Formula	Space group	System	Functional	Remark	Result	measured
nickel monoaluminide	P3m1	nickel-site iron (FeNi) (site 2 of 3), dopant: Fe, 16.7%	PBEsol	-	N(E) within ~0.4 eV of EF 0.649 states/eV per atom; DOS spin polarization near EF -14.91 %; net spin magnetic moment per cell 2.579 μB; largest single-site spin moment (m_max) 2.269 μB	-
SnMo₄Tc₂Se₈	P1̄	-	r2SCAN+rVV10	-	minimum optical phonon frequency at q = 0 -15 cm^-1; top of the phonon spectrum at Γ with the LO–TO correction applied 338 cm^-1	-
PrGaTe₂	P2₁/m	-	Boltzmann equation in r2SCAN	-	r2SCAN BTE mode-averaged phonon linewidth normalized by frequency at 300 K 9.53 %	-
Eu₂AgSi₃	Fddd	-	r2SCAN	-	colour parameter L* 71; a* -2; colour coordinate b* -2; CIE 1976 a,b chroma 3	-
TaTe3	Cmcm	-	r2SCAN+rVV10	-	average Bader volume of Ta 15.1 Å³; average Bader volume of Te 30.8 Å³	-
SrAgGe₃	I4mm	-	HISS	-	lowest q = 0 optical phonon frequency ν_opt (minus sign if imaginary) 70.54 cm^-1	-
Zn4S3Te	R3m	at 2 GPa	WC	-	mean atomic volume 20.6 A^3/atom	-
MgNiRh	Imma	-	r2SCAN	-	per-atom electron population of the occupied Ni(3d) states 8.9; mean energy of the filled nickel 3d states measured from the Fermi level -1.87 eV; per-atom electron population of the occupied Rh(4d) states 8.6; mean energy of the filled rhodium 4d states measured from the Fermi level -2.65 eV	-
K₂Pd(NO₃)₄	P2₁/c	-	r2SCAN	-	heat of formation -0.72 eV atom⁻¹	-
AgMg₂InTe₄	I4̄2m	-	HSE06 with independent particles	-	electronic dielectric constant ε∞ (HSE06, IPA) 6.25; HSE06 absorption coefficient at 248 nm 76.68 per μm	-
rocksalt barium monoxide	-	-0.5% biaxial strain parallel to (001)	r2SCAN	doubtful: two programs disagree under PBEsol	lowest q = 0 optical phonon frequency ν_opt (minus sign if imaginary) 90.54 cm^-1	-
CuIn₃Se₅	P1	-	r2SCAN+rVV10 and r2SCAN	signs depend on the cell's orientation	piezoelectric strain coefficient d31 2.8 pC/N; piezoelectric strain coefficient d32 -0.3 pC/N; piezoelectric strain coefficient d33 -1.2 pC/N; piezoelectric strain coefficient d34 3.6 pC/N; piezoelectric strain coefficient d35 -4.2 pC/N; piezoelectric strain coefficient d36 7.1 pC/N	-
B₂AsP	P4̄m2	-	PBEsol	-	mean atomic volume 12.6 A^3/atom	-
L10 VRh	-	-	r2SCAN	-	N(E) within ~0.2 eV of EF 0.998 states/eV per atom; Fermi velocity averaged over the Fermi surface 4.665 10⁵ m/s	-
cubic antiperovskite Ca₃SnO	-	-	r2SCAN with spin–orbit coupling	The undoped crystal's own electrons and holes change the coefficient by 10 μV/K or more up to 10¹⁸ per cm³ at 300 K, up to 10¹⁹ at 600 K and up to 10¹⁹ at 900 K, and the second set's often at heavier doping and lower temperature too. Those values hang on the gap, and on giving electrons and holes the same relaxation time. r2SCAN usually makes a gap too narrow. HSE06 gives these bands a gap of 0.23 eV	S_undoped(300 K) -26 uV/K; S_undoped(600 K) -12 uV/K; S_undoped(900 K) 2 uV/K	-
F4̄3m ZnSe(110)/P4̄m2 InGaAs₂(112) [zincblende (110)] stack	-	-	r2SCAN+rVV10	-	work of separation 1.24 J/m²; minimum atom–atom distance between film and substrate 2.42 Å; interfacial dipole 0.148 eV	-
chalcopyrite ZnSnAs2	I-42d	-	mBEEF	-	mean atomic volume 25.5 A^3/atom	volume = 25.04 Å³/atom (diffraction)
RbAgHfTe₃	P2₁/m	-	r2SCAN+rVV10	-	Vzz at the Hf nucleus -10.7 ×10²¹ V/m²; EFG asymmetry parameter η at the Hf site 0.18; Hf quadrupolar coupling magnitude 869 MHz; Hf NQR frequency ν_NQR (highest line) 186 MHz	-
zinc-blende GaAs	F-43m	As on Ga's site next to Be on Ga's site	r2SCAN	-	binding energy of the complex (As(Ga)²⁺ + Be(Ga)⁻ -> (As(Ga)-Be(Ga))⁺, positive means attraction) 0.55 eV; binding energy of the complex (As(Ga)⁺ + Be(Ga)⁻ -> (As(Ga)-Be(Ga))⁰, positive means attraction) 0.31 eV; binding energy of the complex (As(Ga)⁰ + Be(Ga)⁻ -> (As(Ga)-Be(Ga))⁻, positive means attraction) 0.07 eV	-
TiSnF₆	C2/m	-	r2SCAN	-	density ρ 3.33 g/cc	-
Fm3̄m ZrO₂(111)/F4̄3m InSb(111)A heterojunction	-	-	r2SCAN+rVV10 with HSE06 band edges	-	VBO (ZrO₂ relative to InSb) -4.22 eV; CBO (ZrO₂ relative to InSb) 0.69 eV	-
ScNi₂Ga on top of α-Ga₂O₃(0001)	-	-	r2SCAN	-	γ_int -1.68 J/m²	-
Hf3TiRh4	P4/mmm	-	r2SCAN	-	hafnium 5d density of states at the Fermi energy per eV per hafnium atom 0.79; titanium 3d density of states at the Fermi energy per eV per titanium atom 1.24; rhodium 4d density of states at the Fermi energy per eV per rhodium atom 0.68	-
BiInTeS₂	P2₁/m	indium-site magnesium (MgIn), under the most favorable growth conditions for the defect	r2SCAN+rVV10 with HSE06 band edges	-	ΔHf (EF = E_VBM + Eg/2) 0.62 eV	-
Rb₂PdI₂Br₄	I4/mmm	-	HSE06 with spin–orbit coupling	-	S_undoped(600 K) -607 uV/K; S_undoped(900 K) -449 uV/K	-
La2AgAu4Ge3	P-4m2	-	r2SCAN	-	worst-axis ρ0λ 24.5 ×10⁻¹⁶ Ω m²	-
CaCl2F2	C2/m	-	HSE06	-	computed energy band gap 4.26 eV	-
PbMn₂F₆	P3̄1m	-	mBJ	doubtful	orientationally averaged effective hole mass (harmonic average) 5.259 mₑ	-
MoVS₂Se₂	P3m1	at 2 GPa	LDA	-	mean atomic volume 17.1 A^3/atom	-
PbSiAs₂	I4̄2d	-	r2SCAN	-	mean atomic volume 25.2 A^3/atom	-
NaNdP4O12	P21/c	-	r2SCAN	4f levels left out	computed energy band gap 6.51 eV	-
cadmium diarsenide	Pna2₁	for T = 600 K	r2SCAN+rVV10	-	lattice thermal conductivity along the a axis within a single 100 nm grain 1.2 W/(m K); single-grain lattice thermal conductivity κl (b axis, 100 nm grain) 1.1 W/(m K); intragranular κ_lat along the c axis (grain size 100 nm) 1.2 W/(m K)	-